DFT results

[PBE+D3(BJ)] NbS2 (niobium disulfide) (P-3m1, #164), two-dimensional crystal, 4 layers thick: cleavage energy = 0.65 J/m^2
[at 0 K, the Pockels tensor] Ti3Y2O9 (P21/m, #11): maximum clamped Pockels coefficient r^S = 0.00 pm/V, maximum clamped n³r/ε (ε along the applied field) = 0.00 pm/V, clamped (n³r)_max = 0.0 pm/V
[G₀W₀@r2SCAN, before the exciton] chalcopyrite silver aluminum sulfide (I-42d, #122): computed G0W0 band gap without excitonic effects = 3.49 eV
[r²SCAN] HfLuF7 (P21, #4): volume per atom = 14.8 Å³ per atom
[PBE+D3(BJ)] SnPbNa2O4 (P-6m2, #187), at 10 gigapascals: computed bandgap energy = 0.00 eV
[GGA-PBEsol] 1×10¹⁶ cm⁻³ doped, 10-µm-thick layer of 4H carbon: excess energy over the binary phases = 9.4 meV per atom
[LDA] L12 SnPt3 (Pm-3m, #221): volume per atom = 15.7 Å³ per atom; vs experimental value: volume 16.00 Å³/atom (diffraction)
[r²SCAN] Ba2UO2F6 (P-1): formation energy per atom = -3.86 eV atom⁻¹